Simulation summary

hybrid DFT (HSE06) gives ordered W0.25Mo0.75Te1.5Se0.5 (#187) a calculated band gap of 0.8 eV.
HSE06+D3 predicts that MgTe (F-43m) has a calculated band gap of 3.5 eV. Experimentally, it has a band gap of 3.4 eV (zincblende, direct, low temperature).
hybrid DFT (HSE06) gives low-temperature trilithium arsenate a calculated band gap of 6.5 eV.
SCAN predicts that MnNi3Al2 (P4/mmm) has a calculated band gap of 0.0 eV.
G0W0@HSE06 predicts that BiAgP2S6 (#2) (using the r2SCAN-rVV10 relaxed structure) has a calculated band gap of 2.2 eV. Experiment gives it a band gap of 1.7 eV (powder, 295 K, diffuse reflectance).
rVV10 gives SnSe (P3m1) (remark: doubtful: it relaxed to a cell whose proportions differ from the given one's by over 8%) a calculated band gap of 0.0 eV. In the lab, SnSe (orthorhombic GeSe-type, Pnma) shows a band gap of 0.92 eV.
hybrid DFT (HSE06) gives InBr3 (R-3m) a calculated band gap of 4.0 eV.
hybrid DFT (HSE06) gives a random alloy of Y1.5Dy0.5O3 (Ia-3) (remark: 4f levels left out) a calculated band gap of 5.6 eV.
hybrid DFT (HSE06) gives elpasolite YbKCs2F6 a calculated band gap of 6.8 eV.
r2SCAN+D3(BJ) predicts that ordered CrS1.5Se0.5 (#156) (under biaxial strain of -0.5% in the (0001) plane) has a calculated band gap of 0.3 eV.
GLLB-SC predicts that TiS3 (titanium trisulfide) (#11) (under +4.5% shear between [010] and [001]) has a calculated band gap of 0.7 eV. Measurements on unstrained TiS3 (P21/m) find a band gap of 1.3 eV.
SOGGA gives InCo3Sc2 (#194) a calculated band gap of 0.0 eV.
DFT (r2SCAN) predicts that Au4AgMg (#12) has a calculated band gap of 0.0 eV.
SG4 gives Ni3C (R-3c) (-1% biaxial strain in the (10-10) plane) a calculated band gap of 0.0 eV.
sX-LDA predicts that Sn2Li2Se3 (#12) (remark: doubtful: so small a gap may close between the k-points) has a calculated band gap of 0.1 eV.
HSE06+D3 gives InSiTe3 (P-31m) (-2.4% uniaxial strain along [1-100], other dimensions held) a calculated band gap of 1.0 eV.
RS-DDH predicts that LiClF4 (#82) has a calculated band gap of 8.2 eV.
HSE12s gives InSr (#166) (R-3m symmetry prior to optimization) a calculated band gap of 0.0 eV.
hybrid DFT (HSE06) gives W2Y2O7 (#12) a calculated band gap of 1.0 eV.
hybrid DFT (HSE06) predicts that NiNbSe3 (#11) has a calculated band gap of 0.0 eV.
DFT (r2SCAN) predicts that ordered Mg2.5Zn0.5In2 (#123) has a calculated band gap of 0.0 eV.
HISS+SOC predicts that ZnAu3Ag2 (#123) has a calculated band gap of 0.0 eV.
QSGW gives ordered Rb0.5Na0.5CaAs0.5Sb0.5 (#99) a calculated band gap of 2.2 eV.
hybrid DFT (HSE06) gives MgRhIrSi (F-43m) a calculated band gap of 0.0 eV.